First-principles data

Hf2VIr3 (R-3m) by r²SCAN -> ΔEf -0.9 eV/atom
Ca4PAt5 (C2/m) by r2SCAN+rVV10 -> ΔEf -1.6 eV/atom
HfTa6O12 (Imm2) by r²SCAN -> ΔEf -2.8 eV/atom
Bi3InS6 (P2_1/m) by r2SCAN+rVV10 -> ΔEf -0.5 eV/atom
TiPd12In3 (P4/mmm) by r²SCAN -> ΔEf -0.5 eV/atom
Y9Mg5Pt4 (P4/mmm) by r²SCAN -> ΔEf -0.7 eV/atom
SnMnS3 (P2_1/m) by LDA (remark: doubtful: it includes the strain energy of another functional's geometry) -> ΔEf -0.6 eV/atom
Cs2P2Se6 (Immm) by r2SCAN+rVV10 -> ΔEf -0.7 eV/atom
Sr2AgAu4Sb3 (P-4m2) by HSE -> ΔEf -0.6 eV/atom
Hf2InC (R-3m) by PET-MAD-S 1.6 (machine-learned potential) -> ΔEf -0.8 eV/atom
ordered Sc0.5Al0.5N (R-3m) by SCAN (remark: doubtful: it includes the strain energy of another functional's geometry) -> ΔEf -1.8 eV/atom
PbCdInBr5 (C2/c) by r2SCAN+rVV10 -> ΔEf -0.9 eV/atom
FrCuAmS3 (Cmcm) by r2SCAN+rVV10 -> ΔEf -1.4 eV/atom
Ba2Sb2O7 (Imma) by r²SCAN -> ΔEf -2.2 eV/atom
Sr8AlRh3O16 (I-42m) by r²SCAN -> ΔEf -2.4 eV/atom
Hg4MgSe2Te3 (Imm2) by GGA-PBEsol -> ΔEf -0.3 eV/atom
Sc3TiCu4 (P4/mmm) by HSE (remark: doubtful: it includes the strain energy of another functional's geometry) -> ΔEf -0.2 eV/atom
GaHfSbO6 (P2_1/c) by r2SCAN+rVV10 -> ΔEf -2.5 eV/atom
V3Si (P4/mmm) by PET-OMat-S (machine-learned potential) -> ΔEf -0.3 eV/atom [measured: V3Si (Pm-3n): formation enthalpy = -163.3 kJ/mol (powder, 298.15 K, fluorine bomb combustion calorimetry)]
Am2SnS5 (Pbam) by r²SCAN -> ΔEf -1.4 eV/atom
VMo4 (R-3m) by mBEEF (remark: doubtful: it includes the strain energy of another functional's geometry) -> ΔEf -0.1 eV/atom
(SF3)(BF4) (I23) by HSE06+D3 -> ΔEf -2.3 eV/atom [measured: (SF3)(BF4) (phase not stated): formation enthalpy = -2025 kJ/mol, or -2.332 eV/atom (298 K)]
PdRuF6 (P-31c) by r²SCAN -> ΔEf -1.8 eV/atom
Cd3Zn3S4Se2 (P3m1) by r²SCAN -> ΔEf -0.8 eV/atom